When HfZrSi (space group Ima2) is calculated with PET-OMat-S (machine-learned potential), the polycrystalline shear modulus in the Voigt-Reuss-Hill approximation is 88.34 GPa, the aggregate Young's modulus Y (VRH) is 215.8 GPa, the Poisson's ratio (Voigt–Reuss–Hill average) is 0.221, the longitudinal sound velocity v$_l$ (polycrystalline) is 5.351 km s⁻¹, the transverse wave speed c$_T$ in a polycrystalline solid is 3.201 km s⁻¹ and the Debye temperature from elastic wave velocities is 394.4 K.

When Co$_2$NiPt$_6$ (space group Fmmm, orthorhombic) is calculated with EAM (force field), the polycrystalline shear modulus in the Voigt-Reuss-Hill approximation is 69.80 GPa, the aggregate Young's modulus Y (VRH) is 191.5 GPa, the Poisson's ratio (Voigt–Reuss–Hill average) is 0.372, the longitudinal sound velocity v$_l$ (polycrystalline) is 4.317 km s⁻¹, the transverse wave speed c$_T$ in a polycrystalline solid is 1.951 km s⁻¹ and the Debye temperature from elastic wave velocities is 274.7 K.

We ran MEAM (force field) on VNi7 (space group P-6m2) and found that its polycrystalline shear modulus in the Voigt-Reuss-Hill approximation is 84.99 GPa, its aggregate Young's modulus Y (VRH) is 220.7 GPa, its C11 is 303.1 GPa, its C12 is 134.0 GPa, its C13 is 111.0 GPa and its C33 is 325.6 GPa.

We ran MACE-MPA-0 (machine-learned potential) on AgIn$_3$La (space group I4mm, tetragonal) and found that its polycrystalline shear modulus in the Voigt-Reuss-Hill approximation is 20.53 GPa, its aggregate Young's modulus Y (VRH) is 55.43 GPa, its C11 is 78.68 GPa, its C12 is 46.86 GPa, its C13 is 53.26 GPa and its C33 is 96.03 GPa.

We ran PET-MAD-S 1.6 (machine-learned potential) on BHf$_5$N$_4$ (space group I4/m, tetragonal) and found that its polycrystalline shear modulus in the Voigt-Reuss-Hill approximation is 159.8 GPa, its aggregate Young's modulus Y (VRH) is 383.8 GPa, its C11 is 466.6 GPa, its C12 is 97.88 GPa, its C13 is 68.37 GPa and its C33 is 520.5 GPa.

When I$_2$La$_2$Sn (space group R-3m, rhombohedral) is calculated with PET-OMat-S+D3(BJ) (machine-learned potential), the polycrystalline shear modulus in the Voigt-Reuss-Hill approximation is 11.19 GPa, the aggregate Young's modulus Y (VRH) is 28.27 GPa, the C11 is 39.67 GPa, the C12 is 11.34 GPa, the C13 is 12.27 GPa and the C33 is 29.57 GPa.

When P$_4$PtSi$_4$ (space group P1, triclinic) is calculated with PBEsol, the polycrystalline shear modulus in the Voigt-Reuss-Hill approximation is 53.11 GPa, the aggregate Young's modulus Y (VRH) is 135.3 GPa and the Poisson's ratio (Voigt–Reuss–Hill average) is 0.274.

When SrLi2S2 (space group I41/amd) is calculated with SevenNet-0+D3(BJ) (machine-learned potential), the polycrystalline shear modulus in the Voigt-Reuss-Hill approximation is 18.03 GPa, the aggregate Young's modulus Y (VRH) is 47.43 GPa, the C11 is 82.46 GPa, the C12 is 13.52 GPa, the C13 is 23.51 GPa and the C33 is 104.5 GPa.

We ran MACE-MPA-0 (machine-learned potential) on Ba$_5$SSe$_3$Te (space group Imm2, orthorhombic) and found that its polycrystalline shear modulus in the Voigt-Reuss-Hill approximation is 22.43 GPa, its aggregate Young's modulus Y (VRH) is 56.23 GPa, its highest zone-center phonon frequency of the computed cell is 184.0 cm-1, its formation energy referenced to the Immm phases of Ba$_5$Se$_4$Te and Ba$_5$S$_4$Te is 4.495 meV per atom, its Poisson's ratio (Voigt–Reuss–Hill average) is 0.253 and its longitudinal sound velocity v$_l$ (polycrystalline) is 3.778 km s⁻¹.

When AlTaW$_2$ (space group P4$_2$/mmc, tetragonal) is calculated with EAM (force field), the polycrystalline shear modulus in the Voigt-Reuss-Hill approximation is 96.17 GPa, the aggregate Young's modulus Y (VRH) is 254.1 GPa, the C11 is 403.1 GPa, the C12 is 138.9 GPa, the C13 is 149.2 GPa and the C33 is 453.2 GPa.

We ran vdW-DF2 on COSe (space group R3m, rhombohedral) (using the COS cell parameters) and found that its polycrystalline shear modulus in the Voigt-Reuss-Hill approximation is 7.04 GPa, its aggregate Young's modulus Y (VRH) is 18.45 GPa, its C11 is 21.26 GPa, its C12 is 10.43 GPa and its C13 is 5.87 GPa.

We ran PET-OMat-S (machine-learned potential) on Ni3PdSi8 (space group Pm-3m) and found that its polycrystalline shear modulus in the Voigt-Reuss-Hill approximation is 26.58 GPa, its aggregate Young's modulus Y (VRH) is 74.94 GPa, its highest zone-center phonon frequency of the computed cell is 384.3 cm-1, its formation energy referenced to the Fm-3m phases of NiSi$_2$ and PdSi$_2$ is 13.34 meV per atom, its Poisson's ratio (Voigt–Reuss–Hill average) is 0.410 and its longitudinal sound velocity v$_l$ (polycrystalline) is 5.897 km s⁻¹.

When Cl$_4$CoF$_2$Sn (space group P-1, triclinic) is calculated with SevenNet-0 (machine-learned potential), the polycrystalline shear modulus in the Voigt-Reuss-Hill approximation is 15.05 GPa, the aggregate Young's modulus Y (VRH) is 37.48 GPa, the highest zone-center phonon frequency of the computed cell is 454.1 cm-1, the Poisson's ratio (Voigt–Reuss–Hill average) is 0.246, the longitudinal sound velocity v$_l$ (polycrystalline) is 3.716 km s⁻¹ and the transverse wave speed c$_T$ in a polycrystalline solid is 2.158 km s⁻¹.

We ran SevenNet-l3i5 (machine-learned potential) on CdPb$_2$Sn$_2$Te$_5$ (space group P3m1, trigonal) and found that its polycrystalline shear modulus in the Voigt-Reuss-Hill approximation is 12.01 GPa, its aggregate Young's modulus Y (VRH) is 32.20 GPa, its Poisson's ratio (Voigt–Reuss–Hill average) is 0.340, its longitudinal sound velocity v$_l$ (polycrystalline) is 2.735 km s⁻¹, its transverse wave speed c$_T$ in a polycrystalline solid is 1.345 km s⁻¹ and its Debye temperature from elastic wave velocities is 137.4 K.

When AuCaLaZn (space group F-43m, cubic) is calculated with MACE-MPA-0 (machine-learned potential), the polycrystalline shear modulus in the Voigt-Reuss-Hill approximation is 21.42 GPa, the aggregate Young's modulus Y (VRH) is 55.89 GPa, the C11 is 75.78 GPa, the C12 is 33.65 GPa, the C44 is 21.66 GPa and the Poisson's ratio (Voigt–Reuss–Hill average) is 0.305.

When BaLu$_3$ (space group P4/mmm, tetragonal) is calculated with PET-MAD-S 1.6 (machine-learned potential), the polycrystalline shear modulus in the Voigt-Reuss-Hill approximation is 13.99 GPa, the aggregate Young's modulus Y (VRH) is 36.34 GPa, the C11 is 55.65 GPa, the C12 is 3.58 GPa, the C13 is 28.56 GPa and the C33 is 43.36 GPa.

When Co$_3$FeNi$_{12}$ (space group P4/mmm, tetragonal) is calculated with EAM (force field), the polycrystalline shear modulus in the Voigt-Reuss-Hill approximation is 77.43 GPa, the aggregate Young's modulus Y (VRH) is 202.5 GPa, the C11 is 229.9 GPa, the C12 is 147.7 GPa, the C13 is 148.3 GPa and the C33 is 228.9 GPa.

We ran MACE-MPA-0 (machine-learned potential) on CrHfSeZr (space group Amm2, orthorhombic) (1/1 SL) and found that its polycrystalline shear modulus in the Voigt-Reuss-Hill approximation is 38.46 GPa, its aggregate Young's modulus Y (VRH) is 102.6 GPa, its highest zone-center phonon frequency of the computed cell is 205.1 cm-1, its Poisson's ratio (Voigt–Reuss–Hill average) is 0.334, its longitudinal sound velocity v$_l$ (polycrystalline) is 4.133 km s⁻¹ and its transverse wave speed c$_T$ in a polycrystalline solid is 2.062 km s⁻¹.

We ran MACE-MPA-0 (machine-learned potential) on GeO$_6$SiSn (space group P312, trigonal) and found that its polycrystalline shear modulus in the Voigt-Reuss-Hill approximation is 124.7 GPa, its aggregate Young's modulus Y (VRH) is 312.7 GPa, its C11 is 414.6 GPa, its C12 is 144.8 GPa, its C13 is 124.9 GPa and its C33 is 310.6 GPa.

When Ti3Pt2PdIn2Al (space group Amm2) is calculated with SevenNet-l3i5 (machine-learned potential), the polycrystalline shear modulus in the Voigt-Reuss-Hill approximation is 22.89 GPa, the aggregate Young's modulus Y (VRH) is 64.35 GPa, the Poisson's ratio (Voigt–Reuss–Hill average) is 0.406, the longitudinal sound velocity v$_l$ (polycrystalline) is 3.881 km s⁻¹, the transverse wave speed c$_T$ in a polycrystalline solid is 1.546 km s⁻¹ and the Debye temperature from elastic wave velocities is 201.7 K.

We ran PET-OMat-S (machine-learned potential) on AgIrS$_2$ (space group R-3m, rhombohedral) and found that its polycrystalline shear modulus in the Voigt-Reuss-Hill approximation is 22.74 GPa, its aggregate Young's modulus Y (VRH) is 63.26 GPa, its C11 is 142.7 GPa, its C12 is 56.60 GPa, its C13 is 67.09 GPa and its C33 is 222.1 GPa.

When AgTi$_2$Zn (space group I4/mmm, tetragonal) is calculated with PET-OMat-S (machine-learned potential), the polycrystalline shear modulus in the Voigt-Reuss-Hill approximation is 32.92 GPa, the aggregate Young's modulus Y (VRH) is 88.85 GPa, the C11 is 131.2 GPa, the C12 is 69.56 GPa, the C13 is 84.25 GPa and the C33 is 153.5 GPa.

We ran EAM (force field) on Mo8Ni (space group I4/mmm) and found that its polycrystalline shear modulus in the Voigt-Reuss-Hill approximation is 111.5 GPa, its aggregate Young's modulus Y (VRH) is 287.9 GPa, its C11 is 374.3 GPa, its C12 is 152.3 GPa, its C13 is 150.4 GPa and its C33 is 408.9 GPa.

We ran MACE-MPA-0 (machine-learned potential) on NScSnZr (space group P-6m2, hexagonal) and found that its polycrystalline shear modulus in the Voigt-Reuss-Hill approximation is 74.20 GPa, its aggregate Young's modulus Y (VRH) is 187.4 GPa, its C11 is 239.0 GPa, its C12 is 93.13 GPa, its C13 is 79.32 GPa and its C33 is 208.5 GPa.

We ran PBEsol on F$_6$HgMgRb$_2$ (space group Fm-3m, cubic) and found that its polycrystalline shear modulus in the Voigt-Reuss-Hill approximation is 24.56 GPa, its aggregate Young's modulus Y (VRH) is 65.44 GPa, its C11 is 107.5 GPa, its C12 is 43.82 GPa and its C44 is 20.63 GPa.

We ran MACE-MPA-0 (machine-learned potential) on Pt$_3$RuSr$_8$ (space group Pm-3m, cubic) and found that its polycrystalline shear modulus in the Voigt-Reuss-Hill approximation is 13.08 GPa, its aggregate Young's modulus Y (VRH) is 34.40 GPa, its C11 is 72.37 GPa, its C12 is 10.17 GPa, its C44 is 6.67 GPa and its Poisson's ratio (Voigt–Reuss–Hill average) is 0.315.

We ran r2SCAN on ceria (CeO2) (space group Fm-3m) and found that its polycrystalline shear modulus in the Voigt-Reuss-Hill approximation is 78.19 GPa, its aggregate Young's modulus Y (VRH) is 206.5 GPa, its C11 is 363.9 GPa, its C12 is 105.5 GPa and its C44 is 55.19 GPa. Experimentally, CeO2 (Fm-3m) has a shear modulus of 82.7 GPa (cubic fluorite, ceramic, ultrasonic shear sound speed and XRD density), a Young's modulus of 249 GPa (fluorite, polycrystal, 298 K), a C11 of 403 GPa (Brillouin scattering), a C12 of 105 GPa (fluorite, single crystal, 298 K) and a C44 of 60 GPa (fluorite, single crystal, 298 K).

When AuNb$_2$Ti$_3$ (space group P4/mmm, tetragonal) is calculated with PET-MAD-S 1.6 (machine-learned potential), the polycrystalline shear modulus in the Voigt-Reuss-Hill approximation is 28.14 GPa, the aggregate Young's modulus Y (VRH) is 78.56 GPa, the C11 is 150.8 GPa, the C12 is 133.2 GPa, the C13 is 105.2 GPa and the C33 is 150.3 GPa.

When Cd$_2$HgS$_2$Se (space group Imm2, orthorhombic) is calculated with LDA, the polycrystalline shear modulus in the Voigt-Reuss-Hill approximation is 16.98 GPa, the aggregate Young's modulus Y (VRH) is 46.84 GPa, the Poisson's ratio (Voigt–Reuss–Hill average) is 0.380, the longitudinal sound velocity v$_l$ (polycrystalline) is 3.735 km s⁻¹ and the transverse wave speed c$_T$ in a polycrystalline solid is 1.645 km s⁻¹.

When F$_3$FrK$_2$ (space group P-3m1, trigonal) is calculated with PBEsol, the polycrystalline shear modulus in the Voigt-Reuss-Hill approximation is 14.99 GPa, the aggregate Young's modulus Y (VRH) is 38.35 GPa, the C11 is 48.45 GPa, the C12 is 18.44 GPa and the C13 is 20.92 GPa.

We ran Stillinger-Weber (force field) on Cd$_3$Se$_2$Te$_4$Zn$_3$ (space group Cm, monoclinic) and found that its polycrystalline shear modulus in the Voigt-Reuss-Hill approximation is 24.79 GPa, its aggregate Young's modulus Y (VRH) is 64.74 GPa, its highest zone-center phonon frequency of the computed cell is 295.6 cm-1, its Poisson's ratio (Voigt–Reuss–Hill average) is 0.306, its longitudinal sound velocity v$_l$ (polycrystalline) is 3.929 km s⁻¹ and its transverse wave speed c$_T$ in a polycrystalline solid is 2.079 km s⁻¹.

When GaNiV$_6$ (space group P-4m2, tetragonal) (2/2 SL) is calculated with PET-OMat-S (machine-learned potential), the polycrystalline shear modulus in the Voigt-Reuss-Hill approximation is 69.25 GPa, the aggregate Young's modulus Y (VRH) is 183.0 GPa, the Poisson's ratio (Voigt–Reuss–Hill average) is 0.321, the longitudinal sound velocity v$_l$ (polycrystalline) is 6.202 km s⁻¹, the transverse wave speed c$_T$ in a polycrystalline solid is 3.184 km s⁻¹ and the Debye temperature from elastic wave velocities is 449.4 K.